compound, space group, case, functional, remark, result, measured
MoPt2Ni, P4/mmm, -, DFT-PBEsol, "doubtful: differences from other cells or methods may come from unequal k-meshes, smearings or other settings", lowest zone-center optical phonon frequency (negative if imaginary) 96.52 cm^-1, -
MgZnCdSnSe4, I-4, -, DFT-PBEsol, -, lowest zone-center optical phonon frequency (negative if imaginary) 39.43 cm^-1; average ε∞ 7.834; zero-frequency electronic refractive index (directional average) 2.799, -
SrMg3SnN4, Cm, "(001) biaxial strain, ε = +0.75%", DFT-HSE06, -, lowest zone-center optical phonon frequency (negative if imaginary) 59.66 cm^-1, -
Cd2GaBiO6, R3, -, PBE0+SOC, -, lowest zone-center optical phonon frequency (negative if imaginary) 93.71 cm^-1, -
Bi2O2Se, I4/mmm, +0.5% uniaxial strain along [001], DFT-PBEsol, -, "lowest zone-center optical phonon frequency (negative if imaginary) 53.91 cm^-1; κl,avg (300 K) 2.696 W/(m K); lattice thermal conductivity in the c direction at 300 K 1.422 W/(m K); mean κ_lat of the monoisotopic crystal at T = 300 K 2.714 W/(m K)", "unstrained Bi2O2Se (I4/mmm): thermal conductivity 1 W/(m K) (polycrystal, 295 K, measured total); unstrained Bi2O2Se (I4/mmm): thermal conductivity 0.92 W/(m K) (single crystal, along c, 300 K, frequency-domain thermoreflectance)"
NiAuAl2, P3m1, -, DFT-PBEsol, -, "lowest zone-center optical phonon frequency (negative if imaginary) 72.27 cm^-1; ρab (phonon-limited, 300 K) 12.99 μΩ-cm; phonon-induced electrical resistivity in the c direction at 300 K 14.26 μΩ-cm; electron-phonon coupling strength λ 0.438; electronic mean free path at T = 300 K 8.440 nm", -
CaMnF6, R-3, "(0001) biaxial strain, ε = +1%", DFT-HSE06, -, lowest zone-center optical phonon frequency (negative if imaginary) 49.41 cm^-1, -
MoV2TaC4, Pmm2, -, PET-OMAD-S (machine-learned potential), -, lowest zone-center optical phonon frequency (negative if imaginary) 41.50 cm^-1, -
ordered CsK0.5Rb0.5AuP, Pm, under an applied pressure of 8 GPa, DFT-r2SCAN, -, lowest zone-center optical phonon frequency (negative if imaginary) 51.27 cm^-1, -
SrRu2GeP, I4mm, -, DFT-PBEsol, -, "lowest zone-center optical phonon frequency (negative if imaginary) 126.2 cm^-1; ρab (phonon-limited, 300 K) 23.51 μΩ-cm; phonon-induced electrical resistivity in the c direction at 300 K 15.34 μΩ-cm; electron-phonon coupling strength λ 0.273; electronic mean free path at T = 300 K 8.633 nm", -
Sn6SiO8, F-43m, "[110], [001] shear strain component = +2.25%", DFT-r2SCAN, -, lowest zone-center optical phonon frequency (negative if imaginary) -47.59 cm^-1; average ε∞ 4.932, -
Pb2CdS3, Immm, "(001) biaxial strain, ε = +4.5%", DFT-PBEsol, -, lowest zone-center optical phonon frequency (negative if imaginary) -88.59 cm^-1, -
Mg3Cd2HgS6, P3m1, -, DFT-r2SCAN, -, lowest zone-center optical phonon frequency (negative if imaginary) 24.24 cm^-1, -
RbRaF6, Pm-3, -1% axial strain in the [001] direction, PET-MAD-S 1.6 (machine-learned potential), -, lowest zone-center optical phonon frequency (negative if imaginary) 97.58 cm^-1, -
Sr2CdAu, Amm2, -, PET-OMat-S (machine-learned potential), -, lowest zone-center optical phonon frequency (negative if imaginary) 55.26 cm^-1, -
CuSc2O, R3m, "(0001) biaxial strain, ε = -3%", DFT-r2SCAN, -, lowest zone-center optical phonon frequency (negative if imaginary) 142.6 cm^-1, -
NaCuHgSnSe4, I-4, "+2.4% biaxial strain in the (110) plane, other dimensions held", DFT-r2SCAN, -, lowest zone-center optical phonon frequency (negative if imaginary) 33.17 cm^-1, -
TaPt, P4/nmm, "(100) biaxial strain, ε = +3%", DFT-PBEsol, -, lowest zone-center optical phonon frequency (negative if imaginary) 107.0 cm^-1, -
PrIrPt, Imma, -, SevenNet-l3i5 (machine-learned potential), -, lowest zone-center optical phonon frequency (negative if imaginary) 51.29 cm^-1, -
Nb2PtAu, P4/mmm, -, DFT-HSE06, -, lowest zone-center optical phonon frequency (negative if imaginary) 55.16 cm^-1, -
LaZnSi, P-6m2, "(0001) biaxial strain, ε = +3%", PET-OMAD-S (machine-learned potential), -, lowest zone-center optical phonon frequency (negative if imaginary) 94.95 cm^-1, -
Sn2TiSe4Te2, C2/m, -, DFT (LDA), -, lowest zone-center optical phonon frequency (negative if imaginary) -25.34 cm^-1, -
Hf2PdAl3, R-3m, -, HSE12s, -, lowest zone-center optical phonon frequency (negative if imaginary) 112.2 cm^-1, -
ordered InTe0.5S0.5, Pmn2_1, -, DFT-r2SCAN, -, lowest zone-center optical phonon frequency (negative if imaginary) 33.96 cm^-1; average ε∞ 9.776; zero-frequency electronic refractive index (directional average) 3.127, -
germanium tetrafluoride (GeF4), I-43m, -, PBEsol+D3, -, lowest zone-center optical phonon frequency (negative if imaginary) 118.3 cm^-1, -
InGa5As3Sb3, P3m1, "(0001) biaxial strain, ε = +1.6%", DFT-PBEsol, -, lowest zone-center optical phonon frequency (negative if imaginary) 30.02 cm^-1, -
ordered InP0.4As0.4Sb0.2, Imm2, -, PET-OMAD-S (machine-learned potential), -, "lowest zone-center optical phonon frequency (negative if imaginary) 37.68 cm^-1; κl,avg (300 K) 9.824 W/(m K); mean κ_lat of the monoisotopic crystal at T = 300 K 9.846 W/(m K)", -
D022-Mn3Ga, I4/mmm, -1% axial strain in the [001] direction, DFT-PBEsol, -, lowest zone-center optical phonon frequency (negative if imaginary) 165.4 cm^-1, -
ZnInGaSe3Te, P1, -, SevenNet-l3i5 (machine-learned potential), -, lowest zone-center optical phonon frequency (negative if imaginary) 62.34 cm^-1, -
CrIn2SbO8, Cmmm, -, SevenNet-0 (machine-learned potential), -, lowest zone-center optical phonon frequency (negative if imaginary) 76.52 cm^-1, -
Sn3S2Se4, Cm, "(001) biaxial strain, ε = +1%", r²SCAN+D3(BJ), -, lowest zone-center optical phonon frequency (negative if imaginary) 53.73 cm^-1, -
YIr2Sn, I4/mmm, -, DFT-PBEsol, -, lowest zone-center optical phonon frequency (negative if imaginary) 117.0 cm^-1, -